First-principles data

| crystal | space group | case | theory | remark | result | experimental value |
|---|---|---|---|---|---|---|
| Lu3ScS8 | P1, No. 1 | - | vdW-DF2 | - | heat of formation -1.83 eV/atom | - |
| Mg2ZnIn | I4/mmm, No. 139 | - | DFT (r2SCAN) | - | Drude plasma energy ħΩ_p 8.94 eV; vF,rms 13.4 ×10⁵ m/s; interconnect figure of merit ρλ 8.60 ×10⁻¹⁶ Ω m²; smallest principal plasma frequency 8.89 eV; maximum Drude plasma frequency 9.02 eV; product of bulk resistivity and mean free path (ρ0λ) along the optimal axis 8.46 ×10⁻¹⁶ Ω m² | - |
| Li2ScTlS2Se2 | P1, No. 1 | uniaxially strained by -0.75% along [010] | hybrid DFT (HSE06) | without LO-TO splitting | top zone-centre optical mode 351 cm⁻¹ | - |
| Cs2SF4Cl2 | I4/m, No. 87 | - | DFT (PBEsol) | doubtful | electron band mass 2.18 m_0 | - |
| V6InSn | P4/mmm, No. 123 | - | DFT (r2SCAN) | - | theoretical band gap 0.00 eV | - |
| ScTiCu4Al2 | I4_1/amd, No. 141 | - | DFT (r2SCAN) | - | G 65.1 GPa; Young's modulus 168 GPa; Poisson coefficient 0.29; D_calc 5.96 g/cm³; bulk modulus 133 GPa; universal elastic anisotropy index 1.3 | - |
| Mn2Al5 | C2/m, No. 12 | - | DFT (r2SCAN) | - | mean Mn Bader volume 17.1 Å^3; mean Al Bader volume 13.5 Å^3 | - |
| Cr3Se3S | Cm, No. 8 | - | DFT (r2SCAN) | - | C11 132 GPa; C12 53.7 GPa; C13 35.4 GPa; C22 141 GPa; C23 41.6 GPa; C33 123 GPa | - |
| low-temperature orthorhombic La2NiO4 | - | pair of La_Ni and Ni_La antisite defects, charge: 0 | r²SCAN+U | ends as another defect, in which an exchanged atom lies far from the site that it was given | formation energy of a close antisite pair 4.30 eV | - |
| RhSn2 | I4/mcm, No. 140 | - | DFT (r2SCAN) | - | F_vib(50 K) 22 meV atom⁻¹; F_vib(100 K) 16 meV atom⁻¹; F_vib(200 K) -9 meV atom⁻¹; F_vib(298 K) -46 meV atom⁻¹; F_vib(600 K) -202 meV atom⁻¹; F_vib(1000 K) -469 meV atom⁻¹ | - |
| Ca2MnBr6 | R-3, No. 148 | - | PBEsol+SOC | - | largest atomic spin magnetic moment 4.410 μ_B; largest single-atom μ_orb (magnitude) 0.011 μ_B | - |
| Li4NI | P4/nmm, No. 129 | - | rev-vdW-DF2 | - | heat of formation -0.55 eV/atom | - |
| Zn2SeS | P3m1 | electrons | HSE06+SOC | - | maximum PF/τ at room temperature 1.7 ×10¹⁰ W/(m K² s); maximum PF/τ at 600 K 4.7 ×10¹⁰ W/(m K² s); maximum PF/τ at 900 K 8.4 ×10¹⁰ W/(m K² s) | - |
| Ag7Zr6F31 | R-3 | - | r²SCAN shifted to the HSE06 gap | - | direct optical absorption onset E_onset at 1 μm⁻¹ 5.42 eV; theoretical absorption edge offset above Eg 0.55 eV; direct optical absorption onset E_onset at 10 μm⁻¹ 6.90 eV; optical absorption coefficient for vertical transitions at a wavelength of 589 nm 0.00 per μm; ideal solar cell efficiency for a 0.5 μm thick absorber with direct absorption only 0.0 % | - |
| 4Ha-NbSe2 | - | - | r²SCAN+rVV10 | - | frequency-pressure slope of the highest phonon mode 4.3 cm-1/GPa; mode gamma of the highest-energy phonon 0.49; lowest Grüneisen parameter among modes from 50 cm-1 upward 0.12; bulk modulus 35 GPa | NbSe2 (P63/mmc): bulk modulus 41 GPa |
| La2Fe2MnRhSi4 | C222 | - | PET-OMat-S (machine-learned potential) | - | Hill-averaged shear modulus GH 66.10 GPa; Young's modulus (Voigt–Reuss–Hill average) 164.9 GPa; maximum zone-centre phonon frequency ω_max of the modelled cell 403.9 cm⁻¹; E_mix (ref. LaFeRhSi2 and LaFeMnSi2, both I-4m2) 5.236 meV atom⁻¹; Poisson's ratio (Hill) 0.247; vL (polycrystal) 5.489 km/s | - |
| C5N4 | R3c, No. 161 | [1-100], [11-20] shear strain component = +2.25% | r²SCAN+D3(BJ) | - | theoretical band gap 6.06 eV | - |
| MgHg2Zn5S8 | P3m1, No. 156 | - | DFT (PBEsol) | - | minimum optical phonon frequency ω_min at the Γ point (imaginary modes negative) 20.39 cm⁻¹ | - |
| In2Te3 | I4_1md, No. 109 | - | PET-OMat-S (machine-learned potential) | - | volume per atom 44.1 Å3/atom | In2Te3 (F-43m): volume 35.18 Å³/atom (diffraction) |
| Rb2MnS3 | Cmce, No. 64 | - | r²SCAN+rVV10 | - | saturation magnetisation μ_0M_s 0.20 T | - |
| MgVB4 | P6/mmm | - | DFT (r2SCAN) | - | absorption cross section per unit volume of a small sphere in water from 400 to 700 nm 16 μm²/μm³; absorption cross section per unit volume of a small sphere in water from 700 to 1350 nm 6.7 μm²/μm³ | - |
| ScW4C5 (20-21) surface | P6_3/mmc, No. 194 | - | DFT (r2SCAN) | - | surface energy per unit area 3.32 J m-2 | - |
| Co2Ni5Ir2 | P-1, No. 2 | - | DFT (r2SCAN) | - | size of the spin moment per cobalt atom with spin-orbit interaction included 1.98 μ_B; size of the spin moment per nickel atom with spin-orbit interaction included 0.82 μ_B; size of the spin moment per iridium atom with spin-orbit interaction included 0.50 μ_B; net spin moment with SOC 8.50 μB per formula unit | - |
| Ti4Nb4Rh | I4/mmm, No. 139 | tantalum substitutional on niobium, 1-in-12 replacement | r²SCAN+SOC | - | electronic density of states near the Fermi level (within about 0.4 eV) 1.284 states/eV per atom | - |